- CaF2-type cobalt disilicide, +2% uniaxial strain parallel to [110]: GFN1-xTB (tight binding) V/N 14 Å3/atom; vs expt.: unstrained CoSi2 (Fm-3m): volume 12.87 Å³/atom (diffraction)
- Hf6RuSb2 (P-62m): DFT-r2SCAN V/N 21 Å3/atom
- ordered Al0.5Ga0.5P (P-4m2): DFT-PBEsol V/N 20 Å3/atom
- BaCu2In3 (P6/mmm): DFT-PBEsol V/N 22 Å3/atom
- CsTl3I4 (Cmmm): r2SCAN+rVV10 V/N 45 Å3/atom
- RuNiGe2 (Pmn21): DFT-PBE V/N 14 Å3/atom
- zinc-blende InP (F-43m), -2% biaxial strain in the (110) plane: MACE-MPA-0 (machine-learned potential) V/N 26 Å3/atom; vs expt.: unstrained InP (F-43m): volume 25.27 Å³/atom (diffraction)
- CaFeP2 (Cccm): DFT-r2SCAN V/N 18 Å3/atom
- Hf2TiC2N (P-3m1): PET-OMAD-S (machine-learned potential) V/N 11 Å3/atom
- CaHfN2 (P4/nmm): DFT-HSE06 V/N 16 Å3/atom
- Mg2SnO4 (P4122): DFT-HSE06 V/N 11 Å3/atom
- Ta4HgSe2 (I4/mmm): r2SCAN+rVV10 V/N 20 Å3/atom
- La3Sb2Te (Immm): r2SCAN+rVV10 V/N 34 Å3/atom
- BaCuSnO4 (I4mm), at 5 GPa: DFT-PBEsol V/N 13 Å3/atom
- Be2SeS (P-4m2): PET-MAD-S 1.6+D3(BJ) (machine-learned potential) V/N 16 Å3/atom
- K4LiTlSn3 (Cc): DFT-PBE V/N 38 Å3/atom
- Rb2LiCuCl4 (Fddd): DFT-PBE V/N 28 Å3/atom
- CsGaO2 (Pbca): DFT-r2SCAN V/N 18 Å3/atom
- InAl2P2Sb (P3m1): DFT (LDA) V/N 24 Å3/atom
- Sr2PH (R-3m): r2SCAN+rVV10 V/N 26 Å3/atom
- Ga2Se3 (R-3c): DFT-PBE V/N 22 Å3/atom; vs expt.: Ga2Se3 (Cc): volume 24.56 Å³/atom (diffraction)
- CaMg2N2 (calcium magnesium nitride) (P-3m1): DFT-PBEsol V/N 13 Å3/atom
- Li2AlCrO4 (Pc): r2SCAN+U V/N 9 Å3/atom
- PdCl3 (palladium trichloride) (R-3): r2SCAN+rVV10 V/N 22 Å3/atom